Calculated properties

| formula | symmetry | case | method | remark | result | expt. |
|---|---|---|---|---|---|---|
| InGa5NPBi4 | Pmm2 | - | optB88-vdW | doubtful: it includes the strain energy of another functional's geometry | formation energy per atom 0.00 eV atom⁻¹ | - |
| C5H11N3S | No. 14 | - | r²SCAN+rVV10 | - | average Bader charge of C 0.44 e; average Bader charge of H 0.15 e; average Bader charge of N -1.23 e; average Bader charge of S -0.13 e | - |
| LaFe2Al5 | Immm | - | r2SCAN | - | lanthanum 5d density of states at the Fermi energy per eV per lanthanum atom 0.35; lanthanum 4f density of states at the Fermi energy per eV per lanthanum atom 0.070; iron 3d density of states at the Fermi energy per eV per iron atom 0.83; aluminum 3p density of states at the Fermi energy per eV per aluminum atom 0.19 | - |
| InNbO4 | No. 30 | - | r2SCAN | - | stiffness coefficient c44 60.5 GPa; stiffness coefficient c55 56.8 GPa; stiffness coefficient c66 92.2 GPa | - |
| MgTiTa | No. 129 | W at the Ta position, substitution level 1/8 | r²SCAN+SOC | - | DOS near E_F (about ±0.4 eV) 0.891 states/eV per atom | - |
| CsLi2BiBr6 | R-3 | +1% biaxial strain in the (10-10) plane | SevenNet-0 (machine-learned potential) | - | elastic strain energy 0.398 meV per atom; average in-plane stress (σ_xx + σ_yy)/2 (tensile > 0) 0.166 GPa | - |
| NaMnSb2 | No. 129 | - | EV93 | - | magnetization M 0.00 μ_B/atom | - |
| Cu2TiSe3 | No. 11 | - | r²SCAN+rVV10 shifted to the HSE06 gap | - | long-wavelength refractive index 3.41; ε_inf 11.7; refractive index at 589 nm 3.86; long-wavelength refractive-index anisotropy 0.996; birefringence (λ = 589 nm) 1.503; threshold energy for direct absorption of 1 per micrometer 0.94 eV | - |
| Ag2MgGeTe4 | No. 121 | - | HSE06+SOC | - | undoped electrical conductivity over relaxation time at 300 K 5.6e-06 ×10¹⁸ per Ω m s; undoped electrical conductivity over relaxation time at 600 K 0.0065 ×10¹⁸ per Ω m s; undoped electrical conductivity over relaxation time at 900 K 0.098 ×10¹⁸ per Ω m s | - |
| Sr2MgIr | No. 160 | - | r²SCAN+rVV10 | - | Bader volume averaged over Sr sites 34.0 Å3; Bader volume averaged over Mg sites 11.8 Å3; Bader volume averaged over Ir sites 57.0 Å3 | - |
| Hf4ZnPN2 | No. 187 | - | r2SCAN | - | electric field gradient (EFG) V_zz at nitrogen nuclei -0.24 ×10²¹ V/m²; asymmetry parameter of the electric field gradient at N 0.00; abs(C_Q) for N 0.120 MHz; N NQR frequency ν_NQR (highest line) 0.090 MHz | - |
| ZrW2O8 | Pmn21 | - | r2SCAN | - | B_0 76 GPa | ZrW2O8 (P213): bulk modulus 104.3 GPa (0 K, resonant ultrasound) |
| Pb7STe6 | R-3m | - | MACE-MPA-0 (machine-learned potential) | - | elastic constant C44 30.46 GPa; Voigt-Reuss-Hill Poisson ratio ν_VRH 0.275; longitudinal sound speed in the polycrystalline material 2.921 km s⁻¹; polycrystalline transverse sound velocity 1.626 km s⁻¹; Debye temperature from elastic wave velocities 166.1 K | - |
| Cs2(PF6)I | No. 166 | - | r2SCAN | - | ΔE_hull 4 meV per atom; atomization energy per atom 3.91 eV atom⁻¹; density 3.51 g/cm3; formation energy E_f calculated with spin–orbit coupling (SOC) -2.781 eV atom⁻¹ | - |
| HgMn4Te4 | I4/mmm | - | HSE06 | - | formation energy per atom -0.64 eV atom⁻¹ | - |
| KGaAs2O7 | No. 2 | - | r2SCAN | - | B_0 54 GPa | - |
| CuZnSnO4 | No. 74 | at a temperature of 300 K | r2SCAN | - | lattice contribution to the thermal conductivity 19 W/m·K; isotopically pure κ_ph 19 W/m·K; polycrystalline lattice thermal conductivity (100 nm grain size) 8.8 W/m·K; thermal diffusivity of the lattice 6.7 mm²/s; ρc_v 2.80 MJ/(m³ K); specific-heat-weighted anharmonic phonon linewidth in percent of frequency 1.3 | - |
| orthorhombic Gd3NbO7(010) covered by cubic Cu3NbS4(100) | - | - | r²SCAN+rVV10 | - | shortest nearest-neighbor distance across the interface 1.96 Å | - |
| Li2GeSe2Te | No. 44 | -1.5% isotropic strain within the (001) plane | PBEsol | doubtful | average electronic part of the relative permittivity 6.755; zero-frequency electronic refractive index (directional average) 2.599 | - |
| Ti4VCo3 | Pmmm | - | r2SCAN | - | μ_V 1.69 Bohr magnetons | - |
| C10H10MnN8O6 | P-1 | - | r²SCAN+rVV10 | - | formation energy per atom -0.46 eV atom⁻¹ | - |
| ScPtZn2 | No. 59 | - | r2SCAN | - | d_NN(Pt–Zn) 2.65 Å; d_NN(Sc–Zn) 2.73 Å | - |
| I41md NbAs(103) on F-43m ZnS(110), fit 2 | - | - | r²SCAN+rVV10 | this method failed a lab check: work of separation | separation work 0.601 J/m² | - |
| CoNi2 | No. 63 | - | r2SCAN | - | shear modulus 96 GPa; Young's modulus (Y) 251 GPa | - |